DFT results

Calculations on SiO2 [Cc] (at 6 GPa) with non-SCC DFTB (tight binding) yield a volume of 11.7 A^3/atom. Experimentally, SiO2 (Cc) at ambient pressure has a volume of 14.65 Å³/atom (diffraction).
With PBEsol, we obtain for B1 PbSe (under biaxial strain of -0.5% in the (111) plane) (remark: doubtful: the gap is so narrow that the bands may be crossed or inverted) a computed band gap E_g of 0.03 eV. Experiment gives unstrained PbSe (NaCl type, Fm-3m) a band gap of 0.26 eV (at L).
Calculations on ZnO [F-43m] (at 5 GPa) with PBEsol yield a length of lattice vector a of 4.503 Å, a theoretical density of 5.920 g/cm^3, a mean nearest-neighbour (NN) spacing of 1.950 Å, a shortest Zn nearest-neighbour distance of 1.950 Å, a distance from zinc to the furthest atom in its first coordination sphere of 1.950 Å and a ΔV/V_0 of -3.108 %. In the lab, ZnO (zinc-blende, F-43m) at ambient pressure shows a = 4.47 Å. In the lab, ZnO (zincite, P63mc) at ambient pressure shows a density of 5.66 g/cm³ (293 K).
Calculations on a sheet of 1T-TiTe2 [P-3m1] (1 layer) with rev-vdW-DF2 yield a cleaving energy of 0.42 J m⁻².
Calculations on Bi₂CdSr [I4/mmm] with r2SCAN yield a theoretical density of 8.07 g/cm^3, an energy relative to competing phases of -4 meV/atom, an atomization energy per atom of 2.44 eV per atom and a Fermi-level density of states of 0.207 per eV per atom. In experiments on it, the density is 8.35 g/cm³ (SrZnBi2 type, single crystal, X-ray density, X-ray diffraction).
With WC, we obtain for La₂SrP₂Cl₂ [Cc] a computed minimum vertical band gap of 1.064 eV.
Calculations on UO₂Br₂ [Pnma] with r2SCAN yield a theoretical density of 6.05 g/cm^3, an energy relative to competing phases of -13 meV/atom and an atomization energy per atom of 5.14 eV per atom.
Calculations on CrMoP [Pnma] with r2SCAN yield a theoretical density of 7.64 g/cm^3, an energy relative to competing phases of 52 meV/atom, an atomization energy per atom of 4.59 eV per atom and a Fermi-level density of states of 0.68 per eV per atom.
Calculations on CrTlCs₂F₆ [Fm3̄m] with r²SCAN+U (remark: the magnetic order is undecided) yield a magnetic moment of 0.30 Bohr magnetons per atom.
Calculations on ZnIr₂Zr [Fm3̄m] with LDA yield a volume of 15.0 A^3/atom.
With PBE, we obtain for Os₄CeLaB₄ [F222] a volume of 15.2 A^3/atom.
Calculations on Ga₂ZnSiP₄ [I4̄2m] with r²SCAN+rVV10 yield a formation energy per atom of -0.45 eV per atom.
With r2SCAN, we obtain for Zn₂Ba₂As₂O [C2/m] a computed Kane energy at the minimum direct band gap of 0.00 eV and a computed absorption onset relative to the band gap of 0.51 eV.
Calculations on Mo₆CaSe₂S₆ [R3̄] with r2SCAN (remark: the magnetic order is undecided) yield a largest local moment of 0.12 Bohr magnetons, a saturation magnetisation μ_0M_s of 0.05 T, an absolute value of the spin polarization at E_F of 15 % and an energy by which FM order is favored over the best competing order of 1 meV per magnetic atom.
Calculations on MgH₂P₂O₅ [P4̄] with PBE yield a theoretical density of 1.31 g/cm^3 and an atomization energy per atom of 4.69 eV per atom.
With r2SCAN, we obtain for Li₄P₂S₆ [P3̄1m] a theoretical density of 2.22 g/cm^3, an energy relative to competing phases of -41 meV/atom and an atomization energy per atom of 3.59 eV per atom.
Calculations on a sheet of GeBiInTe₄ with HSEsol (remark: doubtful) yield an IP of 5.53 eV.
Calculations on defect chalcopyrite Ga₂CdTe₄ with PBEsol yield a volume of 31.4 A^3/atom. Experimentally, Ga2CdTe4 (I-4) has a volume of 31.32 Å³/atom (diffraction).
With HSE06, we obtain for InLuNa₂O₄ [C2/m] a computed band gap E_g of 4.23 eV.
With PBEsol, we obtain for hcp Cd [P63/mmc] (at 2 GPa) a density of states within about 0.2 eV of the Fermi energy of 0.213 states/eV per atom and a Fermi velocity averaged over the Fermi surface of 14.39 10⁵ m/s.
Calculations on W₂SrP₂ [P6̄m2] with PBE yield a formation energy per atom of -0.49 eV per atom.
Calculations on Al₈CuPt₂Co [Cmmm] with PBE yield a volume of 16.8 A^3/atom.
With r2SCAN, we obtain for B₂NP [P4̄m2] (uniaxial [001] strain of +1.5%) an average lateral strain of -0.282 %.
Calculations on Hg₂Ta₄C₃ (0001) [P3̄m1] with r2SCAN yield a surface energy of 0.52 J m⁻².